Simulation summary

DFT (r2SCAN) run on RbTaMoO6 in Cc finished: density = 5.33 g/cm³, decomposition energy ΔEd (compound minus competing phases) = -10 meV/atom, cohesive energy per atom = 6.08 eV atom⁻¹
r²SCAN+rVV10 run on Sr3SnS4 in R3m finished: calculated min. direct gap = 1.32 eV
DFT-PBEsol run on Lu2NiPd in Fm-3m finished: ωln = 10.4 meV, product λ⟨ω²⟩ of EPC constant and mean square phonon frequency = 37 meV²
DFT-PBE run on Ag2GeO3(100) surface in Pmmn, 9.1 Å thick film finished: calculated electronic band gap = 0.00 eV; vs observed: bulk Ag2GeO3 (phase not stated): band gap 1.8 eV
a study of an altermagnet's splitting in HSE06 (with r²SCAN+U's k-mesh correction) run on orthorhombic perovskite CaCrO3 finished: average altermagnetic spin splitting (HSE06) = 0.014 eV
r²SCAN, of the electrons alone, at long wavelengths run on PbCN2 in Pnma finished: refractive index anisotropy (Δn) = 0.662, refr. index = 2.399
DFT-PBEsol run on rock-salt MgO, at 12 gigapascals (remark: without LO-TO splitting) finished: top zone-centre optical mode = 454 1/cm; vs observed: MgO (rocksalt, Fm-3m) at ambient pressure: highest zone-centre phonon 396 cm⁻¹ (single crystal, 300 K, infrared spectroscopic ellipsometry)
PET-MAD-S 1.6 (machine-learned potential) run on InAl2BN4 in P-42m finished: mean atomic volume = 10.2 Å³ per atom
vdW-DF-C09 run on Pt3In in Pm-3m, lattice fixed to that of Ag3In finished: DOS within ~0.2 eV of EF = 0.868 states/eV per atom, Fermi velocity averaged over the Fermi surface = 3.555 10⁵ m/s
r²SCAN+rVV10 run on ZrIBr in P-3m1 finished: density = 5.93 g/cm³, decomposition energy ΔEd (compound minus competing phases) = 39 meV/atom, cohesive energy per atom = 4.21 eV atom⁻¹
HSE06+D3 run on CuI in P-3m1 finished: calculated electronic band gap = 2.96 eV; vs observed: CuI (cubic (Td)): band gap 3.12 eV (single crystal, direct)
DFT (r2SCAN) run on WTeO6 in R-3 finished: calculated min. direct gap = 2.88 eV
DFT-PBE run on Si4C3Ge in Amm2, Ge_Si⁰ (next to 2 C), 32-atom supercell, referenced to the pure elements finished: energy of formation = 1.04 eV
DFT-PBE run on A15 V3Sn in Pm-3n (remark: doubtful: it includes the strain energy of another functional's geometry) finished: formation energy = 0.02 eV atom⁻¹; vs observed: formation enthalpy -66.9 kJ/mol (cubic, 298 K)
DFT-PBEsol run on CdZnS2 in P3m1 finished: conduction-band effective mass = 0.14 m₀
DFT (LDA) run on AlBP2 in P3m1, -3% uniaxial strain along [1-100] finished: mean atomic volume = 15.1 Å³ per atom
revPBE+D3(BJ) run on Al4SeS3 in P3m1 finished: directional harmonic mean hole mass ⟨1/mh*⟩⁻¹ = 0.515 m₀
r²SCAN+U run on Cs2Co2O5 in Aea2 finished: calculated min. direct gap = 1.73 eV
DFT (r2SCAN) run on YbRu2As2 in I4/mmm finished: density = 9.89 g/cm³, decomposition energy ΔEd (compound minus competing phases) = -65 meV/atom, cohesive energy per atom = 4.83 eV atom⁻¹, DOS at the Fermi level = 0.45 per eV per atom
DFT-PBEsol run on fluorite CdF2(111) surface in Fm-3m, 12.5 Å thick film finished: surface ionization potential = 8.25 eV; vs observed: CdF2 (Fm-3m): surface ionisation energy 11.7 eV (photoemission threshold, UPS)
r²SCAN+rVV10 run on CaY2Te2Br4 in C2/m finished: formation energy = -2.00 eV atom⁻¹
DFT (r2SCAN) run on Ag2BaGeS4 in I-42m finished: density = 4.85 g/cm³, decomposition energy ΔEd (compound minus competing phases) = -33 meV/atom, cohesive energy per atom = 3.87 eV atom⁻¹; vs observed: density 4.93 g/cm³ (tetragonal, calculated from X-ray cell)
r²SCAN+rVV10 run on LiMn2O3(OH)3 in Cm finished: mean atomic volume = 8.1 Å³ per atom
DFT (r2SCAN) run on Hf4MoAs3 in I4/mcm finished: formation energy = -0.69 eV atom⁻¹